Calculated properties

PBE+D3 run on B2 NiAl (space group Pm-3m) finished: bulk modulus K = 174 GPa; vs experiment: bulk modulus = 158 GPa
r2SCAN run on rhombohedral O24P6PbZr4 (space group R-3) finished: electric field gradient Vzz at Pb = -23.5 ×10²¹ V/m², Pb-site field-gradient asymmetry parameter = 0.00, electric field gradient Vzz at P = 0.99 ×10²¹ V/m², P-site field-gradient asymmetry parameter = 0.65
r2SCAN run on HoGaO3 (space group Pnma) finished: single-crystal elastic constant C11 = 331 GPa, single-crystal elastic constant C12 = 158 GPa, single-crystal elastic constant C13 = 148 GPa, single-crystal elastic constant C22 = 301 GPa, single-crystal elastic constant C23 = 142 GPa, single-crystal elastic constant C33 = 330 GPa
PBEsol run on trigonal AlAs3Bi3In5 (space group P3m1), under uniaxial strain of -3% in the [11-20] direction finished: lowest optical phonon frequency at Γ (imaginary shown as negative) = 16.76 cm-1
r2SCAN run on monoclinic Au3C3Nb4Zr2 (space group C2/c) finished: Nb–C nearest-neighbor distance = 2.15 Å, Zr–C nearest-neighbor distance = 2.34 Å, Nb–Au nearest-neighbor distance = 2.88 Å
r2SCAN run on trigonal Hf2Li6N6Zr (space group P-31m) finished: ⟨V_Bader⟩(Li) = 2.9 Å^3, ⟨V_Bader⟩(Hf) = 10.6 Å^3, ⟨V_Bader⟩(Zr) = 10.7 Å^3, ⟨V_Bader⟩(N) = 16.7 Å^3
DD-RSH-CAM run on Mg2ZnN2 (space group I4/mmm), N vacancy (remark: further charges may be stable) finished: (3+/2+) thermodynamic transition level above the valence band edge = 0.13 eV, (3+/2+) thermodynamic transition level below the conduction band edge = 1.65 eV, (2+/+) thermodynamic transition level above the valence band edge = 0.66 eV, (2+/+) thermodynamic transition level below the conduction band edge = 1.12 eV, (+/0) thermodynamic transition level above the valence band edge = 1.75 eV, (+/0) thermodynamic transition level below the conduction band edge = 0.04 eV
r2SCAN run on hexagonal BGa3N4 (space group P6_3mc) finished: directionally averaged lattice thermal conductivity κL at 300 K = 78.40 W m⁻¹ K⁻¹, κL perpendicular to c at 300 K = 73.42 W m⁻¹ K⁻¹, lattice thermal conductivity parallel to c (300 K) = 88.38 W m⁻¹ K⁻¹, average lattice thermal conductivity of the isotopically pure crystal at 300 K = 85.12 W m⁻¹ K⁻¹